DFT results

Within r²SCAN, cristobalite-type boron phosphate (remark: doubtful) is found to have a minimum first-shell distance around P of 1.527 Å and a maximum distance from P to its first-shell neighbors of 1.527 Å. Within r²SCAN, NaNi12B6 in R-3m is found to have a crystal density of 7.02 g cm⁻³, an energy relative to competing phases of 15 meV/atom, an atomization energy per atom of 5.21 eV per atom and a D(EF) of 0.47 per eV per atom. H4NaV in P21/m was studied in r²SCAN (remark: the magnetic order is undecided), where its net spin moment equals 0.3 Bohr magnetons per atom. β-mercury sulfide in F-43m was studied in GGA-PBEsol (remark: without LO-TO splitting), where its highest optical phonon frequency at Γ equals 171 1/cm. As measured, HgS (F-43m) has a highest zone-centre phonon of 177 cm⁻¹ (film, optical spectra). ordered AlP0.75As0.25 in P-4m2 was studied in PET-MAD-S 1.6 (machine-learned potential), where its lowest zone-center optical phonon frequency (negative if imaginary) equals 100.8 1/cm, its average lattice thermal conductivity at 300 K equals 58.31 W/(m K), its phonon thermal conductivity κph in the plane normal to c at 300 K equals 66.91 W/(m K), its c-axis κ_lat at 300 K equals 41.10 W/(m K) and its average lattice thermal conductivity of the isotopically pure crystal at 300 K equals 58.31 W/(m K). Ho5Tl3 in Pnma was studied in r²SCAN (remark: 4f moments left out), where its net spin moment equals 0.1 Bohr magnetons per atom. NaTiS2 in R-3m was studied in AM05, where its density of states N(E) averaged over approximately EF ± 0.2 eV equals 0.596 states/eV per atom and its mean Fermi velocity ⟨vF⟩ equals 3.219 10⁵ m/s. Within r²SCAN+rVV10, Cs2NaBAs2 in Immm (remark: without LO-TO splitting) is found to have a highest optical phonon frequency at Γ of 980 1/cm. γ-vanadium dihydride was studied in PET-OMAD-S (machine-learned potential), where its polycrystalline longitudinal elastic wave velocity vl equals 6.779 km/s, its aggregate shear-wave velocity VS equals 2.971 km/s and its ΘD (elastic) equals 549.3 K. Within LDA, AgMo3 in P4/mmm is found to have a density of states N(E) averaged over approximately EF ± 0.2 eV of 0.928 states/eV per atom and a mean Fermi velocity ⟨vF⟩ of 3.480 10⁵ m/s. Within r²SCAN+D4, C2H4O2N2 in P-1 is found to have a crystal density of 1.77 g cm⁻³ and an energy relative to competing phases of 54 meV/atom. BiBrFeO3Tl in P4/nmm was studied in r²SCAN+U+rVV10, where its crystal density equals 7.92 g cm⁻³ and its energy relative to competing phases equals 110 meV/atom. A neutral O vacancy in Gd2Mo3O12 in Pba2 (O-rich) was studied in r²SCAN, where its formation enthalpy equals 5.1 eV. Within GGA-PBE, Cu2KS4V in Ama2 is found to have a crystal density of 3.11 g cm⁻³, an energy relative to competing phases of -8 meV/atom and an atomization energy per atom of 4.03 eV per atom. CsF3Ge in R3m was studied in r²SCAN+rVV10, where its theoretical bandgap equals 4.2 eV. Within HSE, BaLu2MgO5 in Immm is found to have a net spin moment of 0.0 Bohr magnetons per atom. Within HSE, RbPb3O3F3 in R3 is found to have a theoretical minimum direct band gap of 2.30 eV. K2Na2BaSb2 in R-3m was studied in r²SCAN+rVV10, where its crystal density equals 3.41 g cm⁻³ and its atomization energy per atom equals 2.47 eV per atom. Within r²SCAN+rVV10, K2NSr2 in R-3m is found to have a mean atomic volume of 41 Å³/atom. Mg3Pt4Sc in Im-3m was studied in r²SCAN, where its energy width of the hyperbolic regime equals 0.00 eV, its chroma C* equals 13, its perceptual lightness L* equals 88, its red–green coordinate a* equals -1, its colour coordinate b* equals 13 and its smallest principal plasma frequency ħω_p equals 5.83 eV. Within PET-OMAD-S (machine-learned potential), Al5MoTi2 in P4/mmm is found to have a mean atomic volume of 15 Å³/atom. Ca2Ni3Si8 in Amm2 was studied in r²SCAN, where its net spin moment equals 0.0 Bohr magnetons per atom. SrCu2As2 in I4/mmm was studied in r²SCAN, from the optical spectrum, where its intraband plasma frequency equals 3.69 eV. LiGdS2 in R-3m was studied in r²SCAN, where its mean atomic volume equals 21 Å³/atom.